rMS-RPBEl gives Sr3PtAl2InSb2 (Amm2, No. 38) (remark: doubtful: it includes the strain energy of another functional's geometry) a formation energy of -0.70 eV/atom.
DFT-r2SCAN predicts that MgAg5Ga6 (C2/m) has a width of hyperbolic range of 0.00 eV and a mean interband ε2 from 800 to 2500 nm of 45.
DFT-r2SCAN predicts that chlorine replacing boron (Cl_B) in Pt2B (P6_3/mmc, No. 194) (1 in 8) has a density of states within about 0.4 eV of the Fermi level of 0.390 states/eV per atom.
HISS predicts that Mn6Te5S (R3) (+1.6% uniaxial strain along [11-20], other dimensions held) has a calculated band gap of 1.97 eV.
r2SCAN+rVV10 predicts that Fm-3m Ag(110) on P-43m Cu3NbSe4(110), fit 2 (remark: this method failed a lab check: work of separation) has a work of separation of 0.987 J/m².
WC predicts that TiNb6Pb (Amm2, No. 38) has a density of states within about 0.2 eV of the Fermi level of 1.068 states/eV per atom.
DFT-r2SCAN predicts that LiLuMo3O8 (P63mc) has a calculated band gap of 1.60 eV.
r2SCAN+rVV10 gives RbBaHgBi (F-43m, No. 216) a mean electron effective mass of 0.20 m_e.
DFT-r2SCAN gives Na2CaCdAs2 (Pmc2_1, No. 26) a distance to the next valence band of 0.05 eV.
r2SCAN+rVV10 gives KCeSiSe4 (P21) a field gradient Vzz (K) of 0.85 ×10²¹ V/m², a field gradient's asymmetry (K) of 0.37, a quadrupole coupling size (K) of 1.24 MHz, a highest NQR line (K) of 0.634 MHz, a field gradient Vzz (Si) of -0.82 ×10²¹ V/m² and a field gradient's asymmetry (Si) of 0.56.
DFT-r2SCAN predicts that Ni3Sn (Pmmn, No. 59) has a nearest neighbours (Ni–Ni) of 2.51 Å and a nearest neighbours (Ni–Sn) of 2.59 Å.
DFT-r2SCAN predicts that NaSnO(AsO4) (C2/c) has a calculated band gap of 3.02 eV.
r2SCAN+U gives Ac2CoPuO8 (P-1, No. 2) an effective density of valence states at 300 K of 2.1e+20 per cm³, a distance to the next valence band of its spin of 0.51 eV and a distance to the valence top of the other spin of 0.39 eV.
r2SCAN+U gives Ba3CoMn2O9 (C2/m, No. 12) a net magnetic moment of 0.00 μB/atom.
DFT-HSE06 gives L12 ZrAl3 (Pm-3m) a density of states within about 0.2 eV of the Fermi level of 0.395 states/eV per atom and a mean Fermi velocity of 8.168 10⁵ m/s.
DFT-HSE06 gives nitrogen replacing oxygen (N_O) in lanthanum yttrium oxide (P6/mmm, No. 191) (1 in 18) a calculated widest gap near the Fermi level of 2.597 eV, a calculated gap between filled and empty levels of 2.597 eV, a net spin moment of the cell of 1 μB and a largest spin moment on one atom of 0.771 μB.
DFT-r2SCAN gives LaSc2Se4 (Cmcm, No. 63) a quadrupole coupling size (Sc) of 3.76 MHz and a highest NQR line (Sc) of 0.804 MHz.
r2SCAN+rVV10 predicts that CuAl(11-2) (C2/m) on Ti3Se4(10-10) (P6_3/m) has a shortest distance across of 2.41 Å.
DFT-PBEsol predicts that BaSrTe2 (R-3m, No. 166) has a formation energy of -1.76 eV/atom.
r2SCAN+rVV10 gives LuI3 (R-3) a field gradient Vzz (Lu) of -0.86 ×10²¹ V/m², a field gradient's asymmetry (Lu) of 0.00, a quadrupole coupling size (Lu) of 72.6 MHz, a highest NQR line (Lu) of 15.6 MHz, a field gradient Vzz (I) of -18.4 ×10²¹ V/m² and a field gradient's asymmetry (I) of 0.14.
DFT-r2SCAN predicts that RuOs3 (10-10) (P6_3/mmc, No. 194) has a surface energy of 3.54 J/m2.
r2SCAN+rVV10 shifted to the HSE06 gap gives Ba3Sb2Se7 (C2/c) a calculated onset above band gap of 0.07 eV, an onset of direct absorption at 10 per μm of 2.18 eV, a direct absorption at 589 nm of 3.2 per μm and an efficiency of an ideal solar cell 0.5 μm thick by direct absorption of 21.0 %.
As measured, unstrained CuMnO2 (triclinic low-temperature crednerite (C-1 setting), P-1) has an ordered moment of 3.03 μB (for Mn, 4 K, neutron powder diffraction). DFT-PBEsol gives CuMnO2 (P-1, No. 2) (-1% biaxial strain in the (001) plane) a largest spin moment on one atom of 3.454 μB, an energy relative to the unstrained cell of 1.495 meV/atom and a mean in-plane stress, positive in tension of -1.865 GPa.
DFT-r2SCAN predicts that Ti4CuZn (P4/mmm) has a volume of 15.6 Å³/atom.